DFT results

We ran DFT (r2SCAN) on the 119Sn Mössbauer parameters of Sn3Au7Ca3 [P63/m, hexagonal] and found that its mean IS (vs. CaSnO3 or SnO2) is 1.96 mm/s.
We ran DFT (r2SCAN) on Ca4AsPO [I4mm, tetragonal] and found that its highest longitudinal piezoelectric constant e is 0.98 C m⁻², its piezoelectric coefficient d33 maximized over crystal orientation is 9.8 pC/N, its largest shear component of the piezoelectric strain tensor is 9.2 pC/N, its hydrostatic piezoelectric strain coefficient (magnitude) is 5.5 pC/N, its largest longitudinal piezoelectric voltage constant is 49.6 mV m/N and its maximum thickness-mode electromechanical coupling coefficient k_t² is 4.3 %.
We ran r2SCAN+rVV10 on Bi2Cs3I3Cl6 [P-3m1, trigonal] and found that its average Bader charge of Cs is 0.88 e, its average Bader charge of Bi is 1.54 e, its average Bader charge of I is -0.62 e and its average Bader charge of Cl is -0.65 e.
We ran DFT (r2SCAN) on Au6AlSi [P-1] and found that its V/N is 17.8 Å^3/atom.
We ran r2SCAN+SOC on BiPd8Fe2 [C2/m, monoclinic] and found that its magnetic hardness parameter κ is 0.98, its upper limit of the energy product is 65 kJ/m³ and its spin magnetization is 0.57 T.
When B7P2As3Sb2 [R3m, rhombohedral] (+2.4% (11-20) biaxial strain) is calculated with DFT-PBEsol, the frequency of the lowest Γ-point optical mode (negative values denote imaginary frequencies) is 62.63 cm^-1.
When Fm-3m CaO(100) on Pna21 CdP2(100) is calculated with r2SCAN+rVV10, the work of separation is 0.571 J/m2, the shortest interfacial contact distance is 2.26 angstrom and the interface dipole Δ is -1.07 eV.
We ran DFT (r2SCAN) on Ga4Rh5Mn [P4/mmm, tetragonal] and found that its computed VBM–CBM gap is 0.00 eV.
We ran DFT (r2SCAN) on the interchange of one Mg atom and one Ti atom in tetragonal dimagnesium titanate (charge: 0) and found that its formation energy of a pair of neighbouring anti-site defects is 0.73 eV.
We ran DFT (r2SCAN) on ordered Mg0.5Cd0.5CaO2 [R3m, rhombohedral] and found that its E_form is -2.43 eV atom⁻¹.
We ran DFT (r2SCAN) on NiSi(010)/Si(001) interface with Pt substituted for Ni (1.69×10¹⁴ atoms/cm²) (remark: an idealized interface; this method failed its lab check) and found that its interfacial segregation energy relative to bulk NiSi is -0.53 eV and its n-type SBH modulation by the interfacial dopant, relative to the undoped contact is -0.02 eV.
When Cu(NH3)2Cl2 [Cmcm] is calculated with r2SCAN+U+rVV10, the TN is 17 K, the mean-field transition temperature TMF is 27 K, the TCW is -24 K, the spin-wave bandwidth is 15 meV, the maximum magnon velocity v_max is 11 km s⁻¹ and the minimum spin-wave velocity is 1.5 km s⁻¹.
We ran r2SCAN+U on Bi6VO16P2 [C2, monoclinic] and found that its size of the spin moment per vanadium atom with spin-orbit interaction included is 0.79 μB.
When fcc plutonium is calculated with DFT (r2SCAN), the CIELAB lightness L* is 86, the a* coordinate in CIELAB color space is 3, the b* (CIELAB color) is 0.00 and the chroma in the CIE L*a*b* colour space is 3.
We ran DFT (r2SCAN) on U3Pt3Sn4 [I-43d] and found that its V/N is 23.5 Å^3/atom.
We ran r2SCAN+rVV10 with HSE06 band edges on monolayer HfSe2 on Hf(0001) (remark: this method failed a lab check: a barrier's change between two contacts, against spectra) and found that its Schottky barrier Φn is 0.126 eV and its Schottky barrier Φp is 1.01 eV.
We ran DFT (r2SCAN) on Pd5Pt5Cu2 [C2/m] and found that its DOS(EF) (with SOC) is 1.17 per eV per atom.
We ran DFT (r2SCAN) on GaPd2Sm [Pnma, orthorhombic] and found that its CIELAB lightness L* is 77, its a* coordinate in CIELAB color space is 1, its b* (CIELAB color) is 1 and its chroma in the CIE L*a*b* colour space is 2.
When an Al–Al defect pair (Al_Si–Al_Si) in β-trisilicon tetranitride is calculated with DFT (r2SCAN), the Eb (Al_Si (q = -1) + Al_Si (q = 0) -> (Al_Si-Al_Si) (q = -1), positive = bound) is 0.16 eV and the Eb (Al_Si (q = -1) + Al_Si (q = -1) -> (Al_Si-Al_Si) (q = -2), positive = bound) is -0.73 eV.
When β-gallium monoselenide [P63/mmc, hexagonal] is calculated with rev-vdW-DF2, the computed VBM–CBM gap is 0.71 eV. Measurements on it find a band gap of 2.0 eV.
We ran DFT (r2SCAN) on Co2TaZr [Amm2, orthorhombic] and found that its V/N is 15.1 Å^3/atom.
We ran DFT (r2SCAN) on Rh2Pt4Sb [C2/m] and found that its principal EFG component Vzz at the Rh site is -2.04 ×10²¹ V/m², its Rh quadrupolar asymmetry parameter ηQ is 0.72, its principal EFG component Vzz at the Sb site is 10.2 ×10²¹ V/m², its Sb quadrupolar asymmetry parameter ηQ is 0.73, its unsigned quadrupole coupling constant (QCC) of Sb is 134 MHz and its highest pure quadrupole resonance frequency of antimony is 37.1 MHz.
We ran DFT (r2SCAN) on Co2GeS4 [Fd-3m] (remark: metallic, and in good metals electrons carry most of the heat) and found that its B/G ratio is 3.37, its longitudinal elastic wave velocity (vl) is 5.51 km s⁻¹, its transverse sound velocity is 2.54 km s⁻¹, its average elastic wave velocity vm is 2.86 km s⁻¹, its θD is 335 K and its minimum phonon thermal conductivity is 0.91 W/mK.
When Gd2Te4SO14 [P-1, triclinic] is calculated with DFT (r2SCAN), the valence-band effective DOS at room temperature is 5.3e+20 cm⁻³, the ΔE to next VB (same spin) is 0.00 eV and the energy distance to the opposite-spin VBM is 0.02 eV.
We ran r2SCAN with HSE06 band edges on the O vacancy (V_O) in MgNa2Si5O12 pyroxene (4g site at (0.32, 0.02, 0.62), under growth conditions most favorable to the defect) and found that its formation energy with the Fermi level at midgap is 1.27 eV.
When PdNi2Sc [P4/mmm, tetragonal] is calculated with DFT (r2SCAN), the ħω_p is 4.19 eV, the vF,rms is 3.29 ×10⁵ m/s, the λ × ρ0 is 11.9 ×10⁻¹⁶ Ω m², the minimum plasma frequency is 4.18 eV, the maximum Drude plasma frequency is 4.21 eV and the ρλ along the most favorable axis is 11.5 ×10⁻¹⁶ Ω m².
We ran DFT (r2SCAN) on Zn8La3 [Immm, orthorhombic] and found that its E_form is -0.36 eV atom⁻¹.
We ran DFT (r2SCAN) on ordered Zr0.75Ti0.25Co2 [R3m, rhombohedral] and found that its average Bader charge of Zr is 1.42 e, its average Bader charge of Ti is 1.29 e and its average Bader charge of Co is -0.70 e.
We ran r2SCAN+D3(BJ) on C8H22N2O20 [P-1, triclinic] (at p = 1.5 GPa) (remark: doubtful: the cell's symmetry or starting geometry may have kept it from a lower structure) and found that its computed direct band gap is 3.502 eV. In the lab, C8H22N2O20 (P-1) at ambient pressure shows an optical gap of 4.01 eV.
When CrCu2S4 [I-42m, tetragonal] (at p = 8 GPa) is calculated with DFT (LDA), the frequency of the lowest Γ-point optical mode (negative values denote imaginary frequencies) is 88.19 cm^-1.
When AlCo3Hf2 [P63/mmc, hexagonal] is calculated with DFT (r2SCAN), the shear modulus G is 74.0 GPa, the Young's modulus E is 192 GPa, the ν is 0.30, the D_calc is 11.2 g/cm³ and the bulk modulus of elasticity is 156 GPa.
When Mg6Pt2Au [P-3m1] is calculated with DFT (r2SCAN), the Fermi-level DOS projected onto Pt 5d orbitals (per eV per Pt atom) is 0.15 and the Fermi-level DOS projected onto Au 5d orbitals (per eV per Au atom) is 0.044.